Hf4CN3 (Pm-3m) by DFT (r2SCAN) → average Bader volume of Hf 11.1 Å³, average Bader volume of C 13.6 Å³, average Bader volume of N 12.2 Å³
Fe4Rh4Ni5 (P-1), neutral vacancy on the Rh sublattice, 26 atoms per supercell by hybrid DFT (HSE06) → N(E) within ~0.4 eV of EF 0.322 states/eV per atom, near-EF spin polarization -32.79 %, total spin moment ms of the cell 40.8 μ_B, largest on-site spin moment 3.496 μ_B
K2ZrH6 (Ama2) by DFT (r2SCAN) → calculated bandgap 3.62 eV
CsF2 (I4/mmm) by hybrid DFT (HSE06) → calculated bandgap 4.41 eV
PbPdF4 (I4/mcm), positive charge carriers (holes) by r²SCAN+SOC (remark: The undoped crystal's own electrons and holes change the coefficient by 10 μV/K or more up to 10¹⁹ per cm³ at 900 K, and the second set's often at heavier doping and lower temperature too. Those values, of which some even have their sign reversed, hang on the gap, and on giving electrons and holes the same relaxation time. r2SCAN usually makes a gap too narrow. HSE06 gives these bands a gap of 2.87 eV; The holes are so heavy that they may hop rather than move in bands, which the calculation assumes) → peak τ-scaled power factor σS²/τ at 300 K 6.8 ×10¹⁰ W/(m K² s), peak τ-scaled power factor σS²/τ at 600 K 8.1 ×10¹⁰ W/(m K² s), peak τ-scaled power factor σS²/τ at 900 K 7.8 ×10¹⁰ W/(m K² s)
Mn2Ga2Se5 (P-3m1), absolute temperature 600 K by r²SCAN+rVV10 → 50% thermal conductivity accumulation frequency at 100 nm grain size 52 cm⁻¹, 90% thermal conductivity accumulation frequency at 100 nm grain size 105 cm⁻¹
Mg2InMoO6 (P1) by r²SCAN+U → minimum molybdenum–oxygen bond distance d_min 1.84 Å, minimum magnesium–oxygen bond distance d_min 1.99 Å, minimum indium–oxygen bond distance d_min 2.08 Å
monolayer PtS2 on Mo(111) by r²SCAN+rVV10 with HSE06 band edges (remark: the sheet didn't stay whole; this method failed a lab check: a barrier's change between two contacts, against spectra) → electron Schottky barrier 1.50 eV, hole Schottky barrier 1.16 eV
alpha-PbO2-type GeO2, absolute temperature 300 K by DFT (r2SCAN) → a-axis lattice thermal conductivity 30 W/(m K), lattice thermal conductivity along the b axis 25 W/(m K), c-axis lattice thermal conductivity 31 W/(m K) [lab value: GeO2 (P42/mnm): thermal conductivity = 52.9 W/(m K) (film, 1100 nm, along c, 300 K, time-domain thermoreflectance)]
SrNiAs2 (Cmcm) by DFT (r2SCAN) → real part of the relative permittivity at 633 nm -0.87, imaginary permittivity ε″ at 633 nm 12
CuAlP2Se6 (R3) by Boltzmann equation in r²SCAN+rVV10 → relative coherence contribution to the lattice thermal conductivity at 300 K (BTE, r2SCAN) 4.46 %, highest-to-lowest directional ratio of lattice thermal conductivity κl at 300 K obtained by solving the BTE with r2SCAN force constants 3.99, vdW-corrected r2SCAN phonon thermal conductivity κph in the direction of poorest heat conduction at 300 K 0.69 W/(m K), mean phonon Γ/ω (r2SCAN+vdW, 300 K) 2.5 %, mean κ_lat at T = 300 K obtained by solving the phonon Boltzmann equation with r2SCAN force constants 2.06 W/(m K)
spinel MgCo2O4 by r²SCAN+SOC → valence-band spin splitting 0.00 meV, valence-band spin-splitting coefficient α 0.00 eV Å, spin-orbit-induced spin splitting in the conduction band 0.00 meV, SOC-induced spin-splitting parameter α (conduction band) 0.00 eV Å
MgRuSn4 (I4/mcm) by DFT (r2SCAN) → intrinsic resistivity at 300 K 33.0 micro-ohm cm
thorium diselenide (001) (Pnma)/silver copper sulfide (001) (Cmcm) heterostructure by r²SCAN+rVV10 with HSE06 band edges → band offset VBM(ThSe2) − VBM(AgCuS) -0.321 eV, band offset CBM(ThSe2) − CBM(AgCuS) -0.400 eV
Au2InGaO6 (C2/c), at 300 K by DFT (r2SCAN) → median phonon group velocity (heat-carrying modes, κ_max direction) 2.3 km/s, median τ of heat-carrying phonons along the κ_max direction 11 ps
Ag2Pd2Al3 (Imm2) by DFT (r2SCAN) → V/N 15.4 Å^3/atom
MgPd2Bi (P4/mmm) by DFT (r2SCAN) → DOS(EF) 0.36 per eV per atom
MgGeN2 (R3m), +3% biaxial strain in the (10-10) plane by PET-OMat-S (machine-learned potential) → V/N 12.9 Å^3/atom
CrCo5Ga4 (P4/mmm) by DFT (r2SCAN) → wavelength of the dip in reflectivity 600 nm, reflectivity at the dip wavelength 47 %
PmDyO2Se (P2_1/m) by DFT (r2SCAN) → conduction-band effective mass 0.71 m_0
BiCuOS (P4/nmm), electron transport by r²SCAN+SOC (remark: The undoped crystal's own electrons and holes change the coefficient by 10 μV/K or more up to 10¹⁹ per cm³ at 600 K and up to 10¹⁹ at 900 K, and the second set's often at heavier doping and lower temperature too. Those values hang on the gap, and on giving electrons and holes the same relaxation time. r2SCAN usually makes a gap too narrow. HSE06 gives these bands a gap of 0.97 eV) → thermoelectric power (TEP) at 900 K with doping of 1e+18 per cubic centimetre -155 μV K⁻¹, thermoelectric power (TEP) at 900 K with doping of 1e+19 per cubic centimetre -188 μV K⁻¹, thermoelectric power (TEP) at 900 K with doping of 1e+20 per cubic centimetre -186 μV K⁻¹, thermoelectric power (TEP) at 900 K with doping of 1e+21 per cubic centimetre -105 μV K⁻¹
Al5P4As (I-4m2), external pressure of 4 GPa by PET-OMat-S (machine-learned potential) → V/N 20.4 Å^3/atom
Sr2AgCuSe2F2 (P-4m2), holes by HSE06+SOC → thermoelectric power (TEP) at 600 K with doping of 1e+18 per cubic centimetre 648 μV K⁻¹, thermoelectric power (TEP) at 600 K with doping of 1e+19 per cubic centimetre 450 μV K⁻¹, thermoelectric power (TEP) at 600 K with doping of 1e+20 per cubic centimetre 260 μV K⁻¹, thermoelectric power (TEP) at 600 K with doping of 1e+21 per cubic centimetre 107 μV K⁻¹
ThOsSi3 (I4mm) by DFT (r2SCAN) → Th-site Vzz 6.03 ×10²¹ V/m², Th-site field-gradient asymmetry parameter 0.00, Th quadrupolar coupling constant CQ (absolute value) 454 MHz, maximum thorium nuclear quadrupole resonance (NQR) frequency 136 MHz
Rb2GdYSe4 (P-3m1) by r²SCAN+rVV10 → paramagnetic Curie temperature θp -10 K
Na2PdS2 (Cmc21) by DFT (r2SCAN) → incompressibility 44 GPa
Ga2AsP (100) (P-4m2) [zincblende (110)]/AlGaAs2 (112) (P-4m2) [zincblende (110)], lattice match 2 by r²SCAN+rVV10 → work of separation W_sep 1.94 J/m², closest atomic contact across the interface 2.37 Å, dipole-induced energy shift at the interface 0.06 eV
Cd2Hg2STe3 (Pmm2), neutral H interstitial defect, 32-site supercell, all Δμ = 0 relative to the elemental phases by PET-OMat-S+D3(BJ) (machine-learned potential) → defect formation energy 0.38 eV
AgCoS2 (R3m) by DFT (r2SCAN) → mean Bader effective charge QB of Ag 0.40 e, mean Bader effective charge QB of Co 0.81 e, mean Bader effective charge QB of S -0.61 e
ZrNiGa (P-62m) by DFT (r2SCAN) → V/N 15.5 Å^3/atom
Sr3(BO3)P (P63/mmc), (11-24) surface by DFT (r2SCAN) → γ_surf 0.90 J/m²
calcium fluoride (110) (Fm-3m)/magnesium titanate (01-12) (R-3) heterostructure by r²SCAN+rVV10 with HSE06 band edges → band offset VBM(CaF2) − VBM(MgTiO3) -2.30 eV, band offset CBM(CaF2) − CBM(MgTiO3) 1.93 eV